r2SCAN run on CsCe2(PO4)3 (space group R-3c) finished: nearest neighbours (P–O) = 1.54 Å, nearest neighbours (Ce–O) = 2.24 Å, nearest neighbours (Cs–O) = 3.17 Å
r2SCAN with HSE06 band edges run on spinel zinc gallium oxide, point defect V_O, growth conditions most conducive to defect formation (remark: further charges may be stable) finished: formation energy with Fermi level in mid gap = 0.22 eV
r2SCAN+rVV10 run on rhombohedral KPrO2(10-14) on a tetragonal WO3(001) substrate finished: work of separation = 0.477 J/m², shortest distance across = 2.71 Å, interface dipole = -2.43 eV
r2SCAN+rVV10 run on TiNF (space group Pmmn), (001) surface finished: surface semilocal electron affinity = 5.65 eV, surface semilocal ionisation energy = 6.61 eV
PBEsol run on Al3NP2 (space group P3m1), point defect V_P^{0} (site 1 of 4), calculated in a cell of 48 atoms (remark: doubtful: the moment doesn't fit the electron count, so bands are partly filled on this k-mesh) finished: net spin moment of the cell = 0.500 μB, largest spin moment on one atom = 0.015 μB
r2SCAN run on PtLaSiN (space group P4/nmm) finished: reflectance (450 nm) = 29 %, reflectance (550 nm) = 31 %, reflectance (633 nm) = 31 %, reflectance (650 nm) = 30 %
vdW-DF2 run on GdAl2 intermetallic (space group Fd-3m) finished: bulk modulus = 68 GPa [measured: bulk modulus = 75.3 GPa]
PBEsol run on lithium tin nitride (Li2SnN2) (space group P-3m1) finished: highest zone-centre vibration of the computed cell = 603.6 cm⁻¹
PBEsol run on Pd4Au4Ag (space group I4/mmm), (100) surface, 4.2 Å film (remark: doubtful) finished: density of states within about 0.2 eV of the Fermi level = 0.954 states/eV per atom
r2SCAN+rVV10 run on barium silver arsenide (Ba3Ag4As4) (space group Immm) finished: unscreened plasma energy of free electrons = 1.51 eV, least unscreened plasma energy over polarisations = 0.27 eV, lowest plasmon = 11.53 eV, sunlight absorbed by an opaque piece = 61 %, daylight through a 10 nm film = 31 %, width of hyperbolic range = 0.11 eV
r2SCAN run on Fe12SiB5 (space group Immm) finished: nearest neighbours (B–B) = 1.82 Å, nearest neighbours (Fe–B) = 2.08 Å, nearest neighbours (Fe–Si) = 2.39 Å
SevenNet-l3i5 (machine-learned potential) run on lanthanum aluminum germanide (La3Al4Ge2) (space group P-62m) finished: lowest optical phonon at the zone centre (negative if imaginary) = 65.57 cm⁻¹